Simulation summary

r²SCAN+rVV10 gives Rb$_2$ThAs$_2$O$_8$ (P2$_1$/c) a V/N of 15.7 Å^3/atom. In the lab, Rb2ThAs2O8 (P21/c) shows a volume of 15.96 Å³/atom (293 K, diffraction).
r²SCAN+U gives clinopyroxene FeNaGe$_2$O$_6$ a first moment of the normalized sodium partial phonon density of states of 179 cm⁻¹, a first moment of the normalized iron partial phonon density of states of 250 cm⁻¹, a first moment of the normalized germanium partial phonon density of states of 300 cm⁻¹ and a first moment of the normalized oxygen partial phonon density of states of 466 cm⁻¹.
r²SCAN+rVV10 gives RbZr2Se6 (Immm) a plasma energy ħω_p of 4.35 eV, an rms Fermi velocity ⟨v_F²⟩^(1/2) of 15.7 ×10⁵ m/s, a ρ$_{0λ}$ product of 41.6 ×10⁻¹⁶ Ω m², a minimum plasma frequency of 0.09 eV, a maximum plasma energy ħω_p of 7.52 eV and a ρ$_{0λ}$ along the best axis of 13.9 ×10⁻¹⁶ Ω m².
r²SCAN gives the (101) surface of SmAuAl (Pnma) (ending in Sm2Au over Al) a displacement of surface samarium atoms away from the middle of the slab of -0.07 Å and a displacement of surface gold atoms away from the middle of the slab of -0.38 Å.
HSE predicts that CdGe2I6 (R-3) (carriers: holes) has a minimum effective mass of holes over all directions at the HSE06 level of 1.48 m_0, a HSE06-calculated hole mass m$_h$ along the highest-mass direction of 2.44 m_0, an assured hole density-of-states effective mass (HSE06) of 6.04 m_0, a N$_v$*K* for holes (HSE06) of 6.7, an assured N$_v$*K* for holes (HSE06) of 6.7 and a HSE06 minimum direct VB1–VB2 splitting near the VBM of 0.19 eV.
phonons alone in PBEsol, at 300 K gives V5B6 (Cmmm) a 300 K mean free path of conduction electrons of 10.9 nm.
HSE gives PdTl$_2$I$_2$Cl$_2$ (Pmm2) a calculated bandgap of 1.54 eV.
r²SCAN predicts that Zn$_3$Pr$_2$Ge$_6$ (Cmcm) has a plasma energy ħω_p of 2.86 eV, an rms Fermi velocity ⟨v_F²⟩^(1/2) of 5.36 ×10⁵ m/s, a ρ$_{0λ}$ product of 35.7 ×10⁻¹⁶ Ω m², a minimum plasma frequency of 1.66 eV, a maximum plasma energy ħω_p of 3.40 eV and a ρ$_{0λ}$ along the best axis of 26.5 ×10⁻¹⁶ Ω m².
r²SCAN gives Pb$_2$Li$_7$ (P$\bar{3}$m1) a color coordinate L* of 69, a redness (a*) of 16, a yellowness (b*) of 0.00 and a C* of 16.
r²SCAN+rVV10 shifted to the HSE06 gap predicts that ZnTl$_2$GeSe$_4$ (I$\bar{4}$2m) has a calculated energy difference ΔE (absorption onset minus band gap) of 1.10 eV, a direct optical absorption onset E$_{onset}$ at 10 μm⁻¹ of 2.35 eV, an α$_{direct}$ at λ = 589 nm of 1.9 per μm and a limiting efficiency of a 0.5-micrometre-thick solar cell based on the direct absorption spectrum of 9.7 %.
r²SCAN+rVV10 gives stannous phosphite (Cc) an average on-site IFC (Sn) of 162 N/m, an average on-site IFC (H) of 153 N/m, an average on-site IFC (P) of 943 N/m and an average on-site IFC (O) of 323 N/m.
r²SCAN+rVV10 predicts that an Al(100)/trigonal La$_2$O$_3$(0001) junction, coincidence cell 2 has a shortest interatomic distance across the interface of 1.80 Å and an interfacial dipole of 1.78 eV.
r²SCAN predicts that Ir$_2$Eu$_2$O$_7$ (Fd$\bar{3}$m) has a color coordinate L* of 38, a redness (a*) of -7, a yellowness (b*) of -21 and a C* of 22.
r²SCAN+rVV10 shifted to the HSE06 gap predicts that AuPdAg$_2$Br$_6$ (P1) has a long-wavelength index of refraction of 2.64, a high-frequency relative permittivity of 6.95, an index of refraction n for 589 nm light of 3.05, a long-wavelength refractive-index anisotropy of 0.424, a Δn(589 nm) of 1.109 and a direct optical absorption onset E$_{onset}$ at 1 μm⁻¹ of 1.15 eV.
r²SCAN predicts that Hf$_2$ON$_2$ (P1) has a formation energy of -2.47 eV atom⁻¹.
r²SCAN predicts that AuPd$_2$La (P4/mmm) has an electric field gradient V$_{zz}$ at La of 5.27 ×10²¹ V/m², a (V$_{xx}$ − V$_{yy}$)/V$_{zz}$ at the La site of 0.00, a La quadrupolar coupling constant C$_Q$ (absolute value) of 26.2 MHz, a max. NQR freq. (La) of 5.62 MHz, an electric field gradient V$_{zz}$ at Pd of -10.4 ×10²¹ V/m² and a (V$_{xx}$ − V$_{yy}$)/V$_{zz}$ at the Pd site of 0.32.
GGA-PBEsol gives Mn substituting for Hf in HfTiRh6 (P4/mmm) (1 in 4) a mean density of states in a window of roughly ±0.4 eV centred on E$_F$ of 0.905 states/eV per atom, a spin polarization near E$_F$ of 5.43 % and a highest spin magnetic moment among all atomic sites of 2.611 μB.
r²SCAN predicts that Rh$_5$WMg$_4$ (P4/mmm) (remark: metallic, and in good metals electrons carry most of the heat) has a Pugh's ratio B/G of 2.23, a longitudinal speed of sound of 5.06 km/s, a transverse sound velocity of 2.68 km/s, an average sound speed v$_{avg}$ of 3.00 km/s, a θ$_D$ of 364 K and a minimum lattice thermal conductivity of 0.97 W m⁻¹ K⁻¹.
r²SCAN gives stannite Cu2HgSnSe4 (I-42m) a thermal expansion coefficient along the a axis at 300 K of 10.8 10⁻⁶/K, a thermal expansion coefficient along the b axis at 300 K of 10.8 10⁻⁶/K and a c-axis CTE at 300 K of 7.4 10⁻⁶/K.
r²SCAN gives V4Ga5Al (P4/m) a stiffness coefficient c$_{16}$ of -33.0 GPa.
r²SCAN+rVV10 gives a cubic C(110)/Zn$_3$Mo$_2$O$_9$(001) junction a shortest interatomic distance across the interface of 1.30 Å.
r²SCAN+rVV10 shifted to the HSE06 gap gives ZrKPS$_5$ (C2/m) a refractive index (589 nm, 13° from c) of 2.28, a n (λ = 589 nm, E at 21° to a) of 2.39 and a b-axis refractive index at 589 nm of 2.50.
r²SCAN predicts that Ti$_4$C$_2$AsSe (P$\bar{6}$m2) (on the lattice of Hf4C2AsSe) has a mean density of states in a window of roughly ±0.2 eV centred on E$_F$ of 0.545 states/eV per atom.
r²SCAN predicts that La2AgZn3Ge4 (P-4m2) has a plasma energy ħω_p of 4.43 eV, an rms Fermi velocity ⟨v_F²⟩^(1/2) of 9.81 ×10⁵ m/s, a ρ$_{0λ}$ product of 26.8 ×10⁻¹⁶ Ω m², a minimum plasma frequency of 1.63 eV, a maximum plasma energy ħω_p of 5.30 eV and a ρ$_{0λ}$ along the best axis of 19.3 ×10⁻¹⁶ Ω m².
r²SCAN predicts that NiY$_2$Ge$_4$ (Amm2) has a D(E$_F$) of 0.32 per eV per atom.
r²SCAN predicts that CaSiTeO6 (P-31c) has a ⟨q$_{Bader}$⟩(Ca) of 1.69 e, a ⟨q$_{Bader}$⟩(Si) of 3.32 e, a ⟨q$_{Bader}$⟩(Te) of 3.45 e and a ⟨q$_{Bader}$⟩(O) of -1.41 e.
HSE gives a (111) slab of Y2MgVO6 (#14) (3 O termination above O, from the bulk band edges) an E$_{vac}$ − E$_{VBM}$ of 6.42 eV.
r²SCAN+U gives Cu$_3$SrO$_4$ (Pm$\bar{3}$n) a Cu 3d electron count per atom (filled states) of 9.3, an occupied Cu 3d band centre relative to the VBM of -4.09 eV, an O 2p electron count per atom (filled states) of 5.1 and an occupied O 2p band centre relative to the VBM of -2.81 eV.
r²SCAN predicts that AlZr$_2$N (R$\bar{3}$m) has a color coordinate L* of 79, a redness (a*) of -1, a yellowness (b*) of 1 and a C* of 1.
r²SCAN predicts that AuNa$_3$Se$_2$ (R$\bar{3}$c) (on the lattice of Na3AuS2) has a calculated bandgap of 2.65 eV.
r²SCAN predicts that Ta$_2$TiSe$_4$ (C2/m) has a stiffness coefficient c$_{46}$ of 8.5 GPa.
GGA-PBEsol predicts that CsCl-type YTl has a C$_{44}$ of 36.40 GPa and a Poisson's ratio (Hill) of 0.355.